EuAl2Si2 (P-3m1): calculated and measured properties

Lattice constant c: expt.: 7.259 Å (powder, X-ray diffraction); 7.249 Å (single crystal, 298 K, single-crystal X-ray diffraction) | calculated: PBEsol 6.856 Å; PBE 7.002 Å
Volume: expt.: 21.98 Å³/atom (293 K, diffraction) | calculated: r2SCAN 21.45 Å³/atom; PBE 21.32 Å³/atom; PBEsol 20.57 Å³/atom; PET-OMat-S (machine-learned potential) 21.49 Å³/atom
Net moment: expt.: 1.4 μB (saturation moment per atom, single crystal, in a saturating field, 2 K, SQUID magnetisation) | calculated: r²SCAN+rVV10 1.379 μB/atom; LDA 1.37 μB/atom; PBEsol 1.371 μB/atom; PBE 1.374 μB/atom; r2SCAN 1.381 μB/atom; WC 1.369 μB/atom
Lattice constant a: expt.: 4.181 Å (powder, X-ray diffraction); 4.18 Å (295 K, powder X-ray diffraction); 4.178 Å (single crystal, 298 K, single-crystal X-ray diffraction) | calculated: PBE 4.192 Å; PBEsol 4.161 Å